Calculated properties

hexagonal NbAs (No. 194)
functional: DFT-r2SCAN
ΘD (elastic): 358.6 K
experimental value: NbAs (Weyl semimetal phase, I41md): Debye temperature = 450 K (single crystal, calorimetric, thermal relaxation calorimetry)

trigonal B2AlN3 (No. 156)
functional: DFT-PBEsol
ΘD (elastic): 1267 K

MgCd2ZnTe4 (I-4)
functional: DFT-PBE
ΘD (elastic): 176.5 K

trigonal YScN2 (No. 156)
functional: DFT-PBEsol
ΘD (elastic): 457.6 K

B2 RuGa (No. 221)
functional: DFT-r2SCAN
ΘD (elastic): 440.2 K

LiBePS4 (I-4)
functional: DFT-PBEsol
ΘD (elastic): 374.3 K

InAl2As3 (P3m1)
functional: DFT-PBEsol
ΘD (elastic): 317.7 K

tetragonal AlB3N4 (No. 115)
functional: DFT-PBEsol
ΘD (elastic): 1463 K

tetragonal ordered Sc0.5In0.5N (No. 129)
functional: DFT-PBEsol
ΘD (elastic): 624.3 K

tetragonal Ti2Cd (No. 139)
functional: DFT-PBEsol
ΘD (elastic): 306.5 K

cubic MnSe (No. 225)
functional: DFT-PBEsol
remark: not the ground state
ΘD (elastic): 310.3 K
experimental value: Debye temperature = 360 K (cubic)

NiAs-type ScTe (P63/mmc)
functional: DFT-PBEsol
ΘD (elastic): 293.6 K

RbLuTe2 (R-3m)
functional: DFT-PBEsol
ΘD (elastic): 177.2 K

cubic RbW3 (No. 225)
functional: DFT-PBEsol
ΘD (elastic): 233.7 K
N(E) within ~0.4 eV of EF: 0.845 states/eV per atom

α-AlH3, P = 20 GPa
functional: DFT-PBEsol
ΘD (elastic): 1127 K

orthorhombic ordered Si0.5Ge0.25Sn0.25 (No. 25)
functional: DFT-PBEsol
ΘD (elastic): 368.0 K